DFT results

With r2SCAN+rVV10, we obtain for Au1 Sn3 Te4 [R3m] a wavelength (dip in reflectance) of 440 nm and a reflectance (dip in reflectance) of 59 %.
With r2SCAN+rVV10, we obtain for Sr2NpSe4 [Pbam] an electron mass (along c) of 4.4 m_e and an electron mass (along a) of 21 m_e.
Calculations on Ru5Ni3 [P3m1] with r²SCAN yield an elastic constant C33 of 490.4 GPa, an elastic constant C44 of 103.2 GPa, a Poisson's ratio (Hill average) of 0.304, a longitudinal speed of sound in a polycrystal of 6.339 km/s, a transverse speed of sound in a polycrystal of 3.365 km/s and an elastic Debye temperature of 481.7 K.
Calculations on Sb1 Sc3 Te2 [R-3m] (element: Te) with r2SCAN+rVV10, harmonic yield a root-mean-square displacement of Te along one axis at 298 K by r2SCAN with dispersion forces of 0.085 Å.
With PBEsol, we obtain for F1 S1 Sc1 [P4/nmm] a calculated band gap of 0.55 eV.
With Ziman's formula (on r2SCAN's electron-phonon coupling, with PBEsol's spin-orbit correction), we obtain for Rh1 Sn1 [P-62m] (spin-orbit: if heavy) a rise of the phonon-limited resistivity with temperature at 300 K in r2SCAN, with any correction for spin-orbit coupling of 0.353 % per K.
Calculations on Ba1 N2 O3 Si1 Y2 [Fmmm] with an estimate of Ce³⁺'s light (PBEsol ΔSCF and a learned potential's force constants, scaled to measurement) yield an estimated energy of Ce³⁺'s 5d-4f emission of 1.97 eV.
With MACE-MPA-0 (machine-learned potential), we obtain for LiY2AuO2Te2 [P-4m2] a formation energy of -2.06 eV/atom.
Calculations on Ca1 In4 Zn1 [Cmcm] with r²SCAN yield a nearest neighbours (Zn–In) of 2.74 Å, a nearest neighbours (In–In) of 3.02 Å and a nearest neighbours (Ca–In) of 3.28 Å.
Calculations on I1 O4 Sc3 [Cmcm] with r2SCAN shifted to the HSE06 gap yield a refractive index at long wavelengths of 2.16, an electronic permittivity of 4.68, a refractive index at 589 nm of 2.22, a birefringence at long wavelengths of 0.028, a birefringence at 589 nm of 0.033 and a Abbe number of 27.
With r2SCAN+rVV10, we obtain for Ba1 O1 Sb2 Sr3 [I4mm] an energy above hull of 0.0 meV/atom, a cohesive energy of 4.22 eV/atom, a density of 4.96 g/cm³ and a formation energy with spin-orbit coupling of -1.866 eV/atom.
Calculations on Cs3Mo2Cl9 [P63/mmc] with r2SCAN+U+rVV10 yield a bulk over shear modulus of 1.78, a longitudinal sound speed of 2.75 km/s, a transverse sound speed of 1.56 km/s, a mean sound speed of 1.73 km/s, a Debye temperature of 168 K and a minimum lattice thermal conductivity of 0.34 W/(m K).
Calculations on LaGeS3 [P21/c] with r²SCAN yield an electron density of states mass of 1.9 m_e, an effective density of conduction states at 300 K of 6.4e+19 per cm³, a distance to the next conduction band of 0.03 eV, a hole mass of 1.2 m_e, a hole density of states mass of 1.2 m_e and an effective density of valence states at 300 K of 3.5e+19 per cm³.
Calculations on Mg1 Te4 Zn3 [I-42m] with HSE06 yield a calculated least direct gap of 2.46 eV and a calculated band gap with spin-orbit coupling of 2.16 eV. When Mg1 Te4 Zn3 (alloy, F-43m) is measured, the band gap is 2.4 eV (UV-vis-NIR transmittance).
With r2SCAN+U, we obtain for Li1 O10 V4 [P1] a volume of 14.0 Å³/atom.
Calculations on C₁₅H₁₅BrO₃ [P2₁] with r2SCAN+rVV10 yield a mean Bader basin volume (C) of 9.6 Å³, a mean Bader basin volume (H) of 6.6 Å³, a mean Bader basin volume (O) of 15.4 Å³ and a mean Bader basin volume (Br) of 33.0 Å³.